Computed values

r²SCAN shifted to the HSE06 gap + SOC predicts that ordered Ba0.75Sr0.25Po [Cmmm] has a computed optical absorption onset relative to E_g of 0.55 eV, an optical absorption edge at 10 μm⁻¹ (direct transitions only) of 2.29 eV, a direct contribution to the absorption coefficient at 589 nm of 6.2 per μm and a limiting efficiency of a 0.5-micrometre-thick solar cell based on the direct absorption spectrum of 17.4 %.

r2SCAN predicts that LiCl [P6_3mc] has a n_o of 1.544 and a refractive index n_c (E ∥ c) of 1.552. In experiments on LiCl (Fm-3m), the refractive index is 1.663 (at 589 nm, grain immersion in white light). In experiments on LiCl (rocksalt, Fm-3m), the refractive index is 1.66 (single crystal).